Simulation summary

[r²SCAN+rVV10] Sb2Se in Cmm2, orthorhombic: mean Bader basin volume (Sb) = 27.5 Å³, mean Bader basin volume (Se) = 29.7 Å³
[r2SCAN meta-GGA] VY6O12 in R-3, rhombohedral, (10-11) surface, outermost layer O, subsurface V: work function = 7.59 eV
[r²SCAN+rVV10] titanium lead oxide glass (Pb/(Ti+Pb) = 0.38) (remark: a learned potential made the glass): density = 5.91 g/cm³
[r²SCAN+rVV10 shifted to the HSE06 gap] CeBa3S7 in Imm2, orthorhombic: refractive index at long wavelengths = 2.39, electronic permittivity = 5.69, refractive index at 589 nm = 2.85, birefringence at long wavelengths = 0.109, birefringence at 589 nm = 0.045, onset of direct absorption at 1 per μm = 2.14 eV
[r2SCAN meta-GGA] Hf3O3N2 in Cmcm, orthorhombic (remark: without LO-TO splitting): top optical phonon = 733 cm-1
[r2SCAN meta-GGA] CrTi3Te6 in R-3: elastic constant (C15) = 4.3 GPa
[PBEsol+D3(BJ)+SOC] NiAs-type BaO, uniaxial strain ∥ [1-100]: +2.4%, transverse dimensions constant (remark: without LO-TO splitting): top optical phonon = 431 cm-1; vs experiment: unstrained BaO (Fm-3m): highest zone-centre phonon 146 cm⁻¹ (infrared TO mode)
[r²SCAN+rVV10] SiAlON glass (20.1 at.% Si, 17.8 at.% Al, 52.8 at.% O and 9.3 at.% N) (remark: a learned potential made the glass): density = 2.802 g/cm³, Young's modulus = 123 GPa, mean coordination of the cations = 4.17, mean bond length = 1.730 Å, formation energy = -2.72 eV/atom
[r²SCAN+U] LiFeSi2O6 in P21/c, at 300 K: cubic forces at classical thermal displacements percent of harmonic = 14, four phonon percent of heat carrying phonons scattering = 12, tunnelling percent of conductivity = 16
[r2SCAN meta-GGA] PtTi5Sb2 in I4/mcm, tetragonal: bulk modulus = 134 GPa
[r2SCAN meta-GGA] V2MoB6 in P6/mmm: states at the Fermi level per eV per atom of its element (V 3d) = 0.98, states at the Fermi level per eV per atom of its element (Mo 4d) = 0.67, states at the Fermi level per eV per atom of its element (B 2p) = 0.088
[r2SCAN meta-GGA] Cu5Au6Sb in P2/m: mean interband ε2 from 800 to 2500 nm = 55
[PET-OMat-S (machine-learned potential)] Pt3Zr2Mg2 in R-3m, rhombohedral: volume = 19.4 Å³/atom
[r2SCAN meta-GGA] AlCu2Ti3 in P4/mmm, tetragonal (remark: metallic, and in good metals electrons carry most of the heat): electronic thermal conductivity by Wiedemann Franz at 300 K = 22 W/(m K), bulk over shear modulus = 1.97, longitudinal sound speed = 6.22 km/s, transverse sound speed = 3.42 km/s, mean sound speed = 3.81 km/s, Debye temperature = 462 K, minimum lattice thermal conductivity = 1.2 W/(m K)
[r2SCAN meta-GGA] InHf in P2/m, monoclinic: permittivity at 633 nm (ε1) = 2.8, permittivity at 633 nm (ε2) = 20
[rVV10] SO2 in P1, triclinic, at 0.5 GPa: calculated band gap = 2.35 eV